DFT results

In2Li2Te3Se (space group C2) by r²SCAN+rVV10 => calculated minimum vertical gap between the valence and conduction bands 1.86 eV, calculated band gap in the presence of spin-orbit coupling 1.68 eV
perovskite lanthanum scandate, structure relaxed at the r²SCAN level by G₀W₀@r²SCAN, plus r²SCAN's shift by spin-orbit coupling => calculated minimum vertical gap between the valence and conduction bands 6.97 eV [observed: band gap 6.0 eV (onset of optical conductivity)]
Rb3TeF8 (space group I-42m) by HSE06 => calculated minimum vertical gap between the valence and conduction bands 1.50 eV, calculated band gap in the presence of spin-orbit coupling 1.40 eV
ZnMnO5P (space group C2/c) by HSE06 => calculated minimum vertical gap between the valence and conduction bands 2.77 eV
CsRhF4 (space group P-1) by r2SCAN => calculated minimum vertical gap between the valence and conduction bands 2.22 eV
NaAg2HF4 (space group Fmm2) by HSE06 => calculated minimum vertical gap between the valence and conduction bands 3.51 eV, calculated band gap in the presence of spin-orbit coupling 2.53 eV
(NO)(SO3F) (space group R3m) by HSE06 => calculated minimum vertical gap between the valence and conduction bands 2.37 eV
RbHgO3C3N3 (space group Pnma) by HSE06 => calculated minimum vertical gap between the valence and conduction bands 4.92 eV, calculated band gap in the presence of spin-orbit coupling 4.77 eV, calculated minimum vertical band gap in the presence of SOC 4.91 eV